Computed values

* rhombohedral titanium trifluoride: rev-vdW-DF2 mean atomic volume 15.1 Å3/atom; vs observed: volume = 14.53 Å³/atom (diffraction)
* CaSc2 in P4/nmm: r²SCAN local magnetic moment on Ca 0.06 μ_B
* Mg2Cu6C in Fm-3m, cubic: PET-MAD-S 1.6 (machine-learned potential) mean atomic volume 12.2 Å3/atom
* Lu2HfZrAuTl3 in P4mm, tetragonal: r²SCAN computed VBM–CBM gap 0.00 eV